{"formula": "monoclinic thallous perrhenate", "sg": "P2_1, No. 4", "case": "non-spin-polarized", "xc": "r2SCAN", "formation energy from the elements [eV/atom]": -1.65}
{"formula": "rhombohedral SrCdF4", "sg": "R-3m, No. 166", "xc": "PBEsol", "static dielectric constant κ": 8.7}
{"formula": "monoclinic TiTcO4", "sg": "P2_1/c, No. 14", "xc": "r2SCAN+U", "volume per atom [Å3/atom]": 10.8}
{"formula": "triclinic Li5Tl3Br12", "sg": "P-1, No. 2", "xc": "r2SCAN+rVV10", "calculated energy band gap [eV]": 1.69}
{"formula": "rhombohedral Ta4W2C3N3", "sg": "R-3m, No. 166", "xc": "r2SCAN", "density [g/cc]": 15.15, "E_hull (compound itself excluded from the hull) [meV/atom]": 170, "cohesive energy Ec [eV/atom]": 7.76, "D(EF) [per eV per atom]": 0.15}
{"formula": "tetragonal RaIr2Si2", "sg": "I4/mmm, No. 139", "xc": "r2SCAN", "r2SCAN square-wire resistivity ρ (w = 8 nm, T = 300 K) [μΩ-cm]": 29.5}
{"formula": "rock-salt tantalum(IV) carbide", "sg": "Fm-3m, No. 225", "case": "+3.6% [001] uniaxial strain", "xc": "PBE", "D(E) averaged from about 0.2 eV below to about 0.2 eV above EF [states/eV per atom]": 0.331, "average vF [10⁵ m/s]": 9.222, "unscreened plasma energy averaged over polarisation directions [eV]": 8.005, "ωp (basal plane) [eV]": 8.092, "c-axis Drude plasma frequency [eV]": 7.828, "ρ0λ averaged over transport directions [10⁻¹⁶ Ω m²]": 7.205, "experiment": "unstrained TaC (Fm-3m): plasma energy 7.9 eV (fit to optical phase data)"}
{"formula": "orthorhombic AgFe2VO6", "sg": "I2_12_12_1, No. 24", "xc": "PBE", "density [g/cc]": 3.64, "E_hull (compound itself excluded from the hull) [meV/atom]": 29, "cohesive energy Ec [eV/atom]": 5.11}
{"formula": "rhombohedral HgPdCl6", "sg": "R-3, No. 148", "xc": "r2SCAN+rVV10", "density [g/cc]": 4.75, "cohesive energy Ec [eV/atom]": 2.28}
{"formula": "three-coordinated O vacancy next to Si and Sr dopants in the polar phase of HfO2 (Δμ(O) = −3 eV)", "xc": "VASP (PBEsol, Makov-Payne)", "E_rel (first electron) [eV]": 1.48, "optical depth of the first trapped electron [eV]": 2.58, "U_eff [eV]": -0.554, "EB [eV]": 2.32}
{"formula": "HgNb2O6", "sg": "C2/m", "xc": "r2SCAN+D4", "lowest optical phonon frequency [1/cm]": 66, "highest optical phonon frequency for q → 0 including the nonanalytic term [1/cm]": 915, "summed width of the hyperbolic frequency windows [1/cm]": 634, "lowest polar phonon frequency [1/cm]": 66}
{"formula": "tetragonal K2HCl", "sg": "P4/mmm, No. 123", "xc": "r2SCAN", "calculated energy band gap [eV]": 4.21}
{"formula": "cubic TiAl2", "sg": "Fm-3m, No. 225", "xc": "PBEsol", "bulk elastic modulus [GPa]": 76}
{"formula": "rock-salt hafnium(IV) carbide", "xc": "PBEsol", "D(E) averaged from about 0.2 eV below to about 0.2 eV above EF [states/eV per atom]": 0.145, "unscreened plasma energy averaged over polarisation directions [eV]": 3.555, "ρ0λ averaged over transport directions [10⁻¹⁶ Ω m²]": 27.04}
{"formula": "hexagonal Ba2Au2SiAs", "sg": "P-6m2, No. 187", "xc": "r2SCAN", "formation energy from the elements [eV/atom]": -0.86}
{"formula": "tetragonal GeSiC2", "sg": "P-4m2, No. 115", "case": "+0.5% [001] uniaxial strain", "xc": "mBJ+SOC", "harmonic average of the effective mass of holes over crystal directions [m_0]": 0.441}